DFT results

According to PET-OMat, harmonic (on a structure that the potential relaxed and DFT didn't), Ca₂Ni₃F₁₂ (R3̄) has an upper edge divided by lower edge of the lowest-frequency gap in the phonon spectrum computed with a machine-learning force field (1 without a gap) of 1.14, a MLIP zero-point energy E_ZPE of 52.4 meV/atom, a S_vib (298 K, MLIP) of 396 J/(mol K) and a lattice specific heat C_v at 298 K (harmonic phonons, ML potential) of 357 J/(mol K). According to a learned potential, harmonic, at constant volume, on a structure that the potential relaxed and DFT didn't, SrPd₉Sb₂P₃ (P6₃/mmc) (element: Sr) has a lattice specific heat C_v at 298 K (harmonic phonons, ML potential) of 351 J/(mol K). At the PET-OMAD-S (machine-learned potential) level, rock-salt KCl (Fm-3m) (at 4 GPa) shows a mean coefficient of linear thermal expansion at room temperature of 18.88 ppm/°C, a Grüneisen parameter at room temperature of 1.387, a C_p(300 K) of 48.84 J/(mol K) and a S(298.15 K) of 73.36 J/(mol K). Experiment gives KCl (Fm-3m) at ambient pressure a linear thermal expansion coefficient of 37.1 10⁻⁶/K, a Grüneisen parameter of 1.44 (298 K, thermodynamic Grüneisen parameter) and a heat capacity of 51.3 J/(mol K) (298.15 K, evaluated compilation). Experiment gives KCl (sylvite, Fm-3m) at ambient pressure a standard entropy of 82.59 J/(mol K) (298 K). According to DFT-PBEsol, BAl₂P₂As (I4̄m2) has a wavenumber of the lowest-lying optical phonon at the Brillouin zone centre (negative if imaginary) of 91.46 cm^-1, a mean coefficient of linear thermal expansion at room temperature of 3.757 ppm/°C, a Grüneisen parameter at room temperature of 0.584, a C_p(300 K) of 120.84 J/(mol K) and a S(298.15 K) of 123.84 J/(mol K). According to PBEsol, harmonic, zircon thorium orthogermanate (ThGeO4) (element: Th) has an ω_upper/ω_lower for the first phonon band gap (PBEsol, 1 if none) of 1.29, a harmonic ZPVE at the GGA-PBEsol level of 64.6 meV/atom, a PBEsol vibrational entropy S_vib at 298 K of 127.8 J/(mol K), a constant-volume heat capacity at 298 K (PBEsol, harmonic approximation) of 115.8 J/(mol K), a normalized first moment of the Th partial phonon DOS (PBEsol) of 130 cm^-1 and a PBEsol rms displacement of Th along one axis at 298 K of 0.063 angstrom. According to PET-OMAD-S (machine-learned potential), NaCl-type barium monotelluride (BaTe) has a mean coefficient of linear thermal expansion at room temperature of 17.64 ppm/°C, a Grüneisen parameter at room temperature of 1.638, a C_p(300 K) of 50.54 J/(mol K) and a S(298.15 K) of 101.90 J/(mol K). As measured, it has a standard entropy of 99.6 J/(mol K) (298 K). At the DFT-PBE level, B2 IrAl shows a mean coefficient of linear thermal expansion at room temperature of 8.397 ppm/°C, a Grüneisen parameter at room temperature of 2.136, a C_p(300 K) of 45.88 J/(mol K) and a S(298.15 K) of 55.84 J/(mol K). According to PBEsol, harmonic, CaHfO₃ (calcium hafnium oxide) (R3c) has an ω_upper/ω_lower for the first phonon band gap (PBEsol, 1 if none) of 1.1, a harmonic ZPVE at the GGA-PBEsol level of 59.6 meV/atom and a PBEsol vibrational entropy S_vib at 298 K of 105.5 J/(mol K). When CaHfO3 (Pnma) is measured, the standard entropy is 100.5 J/(mol K) (298 K).